DFT results

Formula; Symmetry; Case; measured; Functional; Result
orthorhombic Cs2CuCl4; Pnma, orthorhombic; -; volume = 32.85 Å³/atom (diffraction); r2SCAN+rVV10; atomic volume 31.6 Å³ per atom
monoclinic TaTiMo2; P2/m, monoclinic; -; -; r²SCAN; atomic volume 16.3 Å³ per atom
monoclinic Na(NH3)I; Cc, monoclinic; -; -; r²SCAN; high-frequency dielectric constant ε∞ (r2SCAN) 2.42
orthorhombic MnMoN2; Pbcm, orthorhombic; -; -; r²SCAN; "calculated density 7.39 g/cc; E_coh per atom 5.24 eV atom⁻¹"
orthorhombic TiCrP; Pnma, orthorhombic; -; -; r²SCAN; magnetization M 0.00 μ_B/atom
orthorhombic Hf3Ni2Si3; Cmcm, orthorhombic; -; density = 9.97 g/cm³ (orthorhombic, X-ray density, X-ray diffraction); PBE; "calculated density 9.97 g/cc; signed distance to the hull of all other phases (positive above) -4 meV/atom; E_coh per atom 6.18 eV atom⁻¹; DOS at EF 0.43 per eV per atom"
LaRu2Ge2; I4/mmm; -; -; phonons alone in r2SCAN, at 300 K; electron λ_mfp (300 K, r2SCAN) 9.4 nm
W2Ni3Si; P63/mmc; -; -; r²SCAN; B0 288 GPa
tetragonal Au4Al; P4/mnc, tetragonal; -; Au4Al (cubic): band gap = 0 eV (metallic, no gap); r²SCAN; theoretical band-gap energy 0.00 eV
orthorhombic RbK2PdF5; Pnma, orthorhombic; -; -; r2SCAN+rVV10; magnetization M 0.00 μ_B/atom
rhombohedral LiHoS2; R-3m, rhombohedral; -; -; r2SCAN+rVV10; ΔHf -2.15 eV atom⁻¹
cubic La3Mg; Pm-3m, cubic; -; -; r²SCAN; B0 30 GPa
β-SiC; -; at p = 2 GPa; SiC (F-43m) at ambient pressure: volume = 10.35 Å³/atom (diffraction); PET-OMAD-S (machine-learned potential); atomic volume 10.2 Å³ per atom
InAlSb2; R3m; -; -; PET-OMAD-S (machine-learned potential); B0 47 GPa
tetragonal ordered Sn0.25Si0.75; P-4m2, tetragonal; under biaxial strain of +1.5% in the (001) plane; -; HSE06; theoretical band-gap energy 0.95 eV
monoclinic Hf2Ti4C3N3; C2, monoclinic; neutral missing carbon atom (site 2 of 3), relative to the pure elements, supercell of 36 atoms; -; PET-MAD-S 1.6 (machine-learned potential); formation energy 1.54 eV